Calculated properties

According to HSE06, KMnI3 (P21/c) has a maximum atomic magnetic moment μ_max of 4.49 μB, a saturation magnetization of 0.00 T and a magnetic energy difference ΔE = E_other − EFM (lowest-energy other order) of -24 meV per magnetic atom. At the r²SCAN+rVV10 level, CsLi2Ba4As3 (P-3m1) (remark: the magnetic order is undecided) shows a maximum atomic magnetic moment μ_max of 0.12 μB, a saturation magnetization of 0.03 T and a magnitude of the spin polarization at the Fermi level of 44 %. At the r²SCAN+U level, FeTiTaO6 (C2/m) shows a maximum atomic magnetic moment μ_max of 3.88 μB, a saturation magnetization of 0.00 T and a magnetic energy difference ΔE = E_other − EFM (lowest-energy other order) of -118.6 meV per magnetic atom. According to r²SCAN+rVV10, Pb4Sn11MoTe16 (I4/mmm) (remark: the magnetic order is undecided) has a maximum atomic magnetic moment μ_max of 2.85 μB, a saturation magnetization of 0.05 T, a magnitude of the spin polarization at the Fermi level of 90 % and a magnetic energy difference ΔE = E_other − EFM (lowest-energy other order) of 4 meV per magnetic atom. When MnSb2 (Pnnm) is measured, the ordered moment is 2.7 μB (for Mn, 4 K, powder neutron diffraction). According to r2SCAN, marcasite-type MnSb2 (Pnnm, No. 58) has a maximum atomic magnetic moment μ_max of 3.77 μB, a saturation magnetization of 0.00 T, a magnitude of the spin polarization at the Fermi level of 0.00 % and a magnetic energy difference ΔE = E_other − EFM (lowest-energy other order) of -48 meV per magnetic atom. At the r2SCAN level, tetragonal Ti4O3N2 (P4/mmm, No. 123) shows a maximum atomic magnetic moment μ_max of 0.26 μB, a saturation magnetization of 0.00 T, a magnitude of the spin polarization at the Fermi level of 0.00 % and a magnetic energy difference ΔE = E_other − EFM (lowest-energy other order) of -36 meV per magnetic atom. According to r2SCAN, orthorhombic Mo2Mn4Al3C3 (Cmcm, No. 63) has a maximum atomic magnetic moment μ_max of 2.39 μB, a saturation magnetization of 0.00 T, a magnitude of the spin polarization at the Fermi level of 0.00 % and a magnetic energy difference ΔE = E_other − EFM (lowest-energy other order) of -4 meV per magnetic atom. Measurements on MnCoSb (F-43m) find a saturation moment per atom of 1.33 μB (C1b). According to r2SCAN, half-Heusler MnCoSb (F-43m) has a maximum atomic magnetic moment μ_max of 3.69 μB, a saturation magnetization of 0.73 T, a magnitude of the spin polarization at the Fermi level of 68 % and a magnetic energy difference ΔE = E_other − EFM (lowest-energy other order) of 9 meV per magnetic atom.